First-principles data

rock-salt ScAs (Fm-3m) by DFT (PBEsol) → intrinsic (phonon-limited) resistivity along the easy transport direction at 300 K 14.20 micro-ohm cm, electrical resistivity anisotropy ratio (max/min) 1.00, ρ_ph(77 K) from Ziman's resistivity formula 1.40 micro-ohm cm, temperature coefficient of resistivity (TCR) due to electron-phonon scattering at 300 K 0.39 % per K, τ_Drude(300 K) 35.0 fs, plasma frequency (PBEsol) 3.14 eV
vacancy-ordered double perovskite cesium chlorostannate, (001)-plane biaxial strain: -1% by r2SCAN meta-GGA → calculated E_gap 3.15 eV [observed: unstrained Cs2SnCl6 (Fm-3m): optical gap 4.89 eV (powder, diffuse reflectance)]
KLiSe (P4/nmm) by DFT (PBEsol) → min. optical phonon freq. at Γ (imag. as negative) 91.35 1/cm, mean phonon thermal conductivity κ_ph at a temperature of 300 K 3.498 W/(m·K), phonon thermal conductivity perpendicular to the c-axis at 300 K 4.203 W/(m·K), c-axis component of the lattice thermal conductivity tensor at 300 K 2.087 W/(m·K), isotopically pure lattice thermal conductivity κ_pure at 300 K, averaged over x, y and z 3.687 W/(m·K)
BaCo(CO3)2 (#166) by r2SCAN meta-GGA → maximum local magnetic moment 2.58 Bohr magnetons, spontaneous magnetization 0.00 T
CaNiCu4 (#187) by r2SCAN, for the best-conducting or the mean polarisation → ħω_p of the lowest plasmon (most conductive polarisation or polarisation average) 8.62 eV
TlIBrF (#11) by HSE06 hybrid DFT → calculated minimum vertical gap between the valence and conduction bands 2.87 eV
NbVMo (I4mm) by DFT (PBEsol) → min. optical phonon freq. at Γ (imag. as negative) 196.4 1/cm
Ta2MoTc (Fm-3m) by r2SCAN meta-GGA → electrical resistivity due to phonon scattering at 300 K in the direction of highest conductivity, calculated with r²SCAN 5.42 micro-ohm cm, ρ_max/ρ_min over crystal directions in r2SCAN 1, r2SCAN electron-phonon resistivity at 77 K in the Ziman approximation 0.65 micro-ohm cm, temperature coefficient of the phonon-limited resistivity at 300 K in r2SCAN 0.377 % per K, τ_Drude (300 K, r2SCAN) 18.0 fs, r2SCAN plasma frequency 7.09 eV